Task: estimate the r²SCAN+SOC result for positive charge carriers (holes) in ordered ZnTe0.25Se0.75 [R3m, #160] (remark: The undoped crystal's own electrons and holes change the coefficient by 10 μV/K or more up to 10¹⁸ per cm³ at 900 K, and the second set's often at heavier doping and lower temperature too. Those values hang on the gap, and on giving electrons and holes the same relaxation time. r2SCAN usually makes a gap too narrow. HSE06 gives these bands a gap of 1.24 eV).
Answer: Seebeck coefficient α for a doping density of 1e+18/cm³ at 900 K 456 μV/K, Seebeck coefficient α for a doping density of 1e+19/cm³ at 900 K 321 μV/K and Seebeck coefficient α for a doping density of 1e+20/cm³ at 900 K 135 μV/K

Task: estimate the DFT-PBEsol result for α-Zn2V2O7 (shear strain of +1.5% between the [010] and [100] directions).
Answer: static dielectric constant ε0 10
In the lab, unstrained Zn2V2O7 (C2/c) shows a static permittivity of 9.67 (polycrystal, microwave dielectric measurement).

Q: What does HSE06+BSE give for C7H5P [Pc, #7] (uniaxial strain ∥ [010]: +0.5%) (remark: doubtful: the cell may not be fully relaxed)?
A: The exciton binding energy (lowest direct state) is 1.673 eV.

Task: estimate the DFT-r2SCAN result for SrW4Ge [Pmma, #51] (remark: the magnetic order is undecided).
Answer: net magnetization 0.0 Bohr magnetons per atom

Q: What does DFT-r2SCAN give for LiCdInF6 [P42nm, #102]?
A: The closest Li–F contact distance is 2.07 angstrom, the closest In–F contact distance is 2.08 angstrom and the closest Cd–F contact distance is 2.19 angstrom.

Task: estimate the r²SCAN+D3(BJ) result for Sr2Cu2O5 [Pbam, #55].
Answer: density of states within about 0.4 eV of the Fermi energy 0.447 states/eV per atom

Q: What does MGGAC give for Rb2CdGeSe4 [I-42m]?
A: The directionally averaged hole effective mass (harmonic mean) is 0.848 m_0.

Q: What does DFT-r2SCAN give for ZrBeP [P63/mmc, #194]?
A: The mass density is 5.30 g/cc, the decomposition energy ΔEd (compound minus competing phases) is 167 meV per atom, the atomisation energy per atom is 5.18 eV per atom and the total density of states (TDOS) at EF is 0.46 per eV per atom.

Q: What does DFT-r2SCAN give for YTiCo [P4/nmm]?
A: The closest Ti–Co contact distance is 2.44 angstrom and the closest Y–Co contact distance is 2.79 angstrom.

Task: estimate the DFT-r2SCAN result for the (301) surface of Nb7Mo2 [Immm].
Answer: E_surf 2.4 J/m²

Task: estimate the DFT-r2SCAN result for Sr3CaN2Cl2 [Cm, #8].
Answer: electron effective mass mn* (density of states) 1.2 m_0, NC (300 K) 3.3e+19 per cm³, gap to the next-higher conduction band 0.49 eV, hole effective mass mh* 14 m_0, density of states effective mass of holes 16 m_0 and valence-band effective DOS at 300 K 1.7e+21 per cm³

Task: estimate the HSE06+D3(BJ) result for the neutral point defect V_Sn (site 2 of 4) in ordered SnS1.25Te0.75 [Pm, #6] (24 atoms per supercell).
Answer: density of states within about 0.4 eV of the Fermi energy 0.083 states/eV per atom

Task: estimate the DFT-HSE06 result for YGaO2Te [P4mm, #99].
Answer: min. optical phonon freq. at Γ (imag. as negative) 93.25 1/cm

Task: estimate the WC result for FeGe2 [P4/mmm] (spins alternating (001) planes).
Answer: net magnetization 0.0 Bohr magnetons per atom

Q: What does DFT-r2SCAN give for Ra4Au [Pm-3m]?
A: The L* value is 82, the CIE 1976 a* coordinate is -2, the b* is -2 and the CIELAB chroma C* is 3.

Q: What does DFT-r2SCAN give for MgPtZn [P-62m]?
A: The plasma frequency is 6.19 eV, the square root of the mean-square Fermi velocity is 9.37 ×10⁵ m/s, the ρλ is 12.6 ×10⁻¹⁶ Ω m², the minimum plasma energy ħω_p is 5.90 eV, the plasma frequency along the direction where it is highest is 6.33 eV and the resistivity–mean free path product along the best axis is 12.3 ×10⁻¹⁶ Ω m².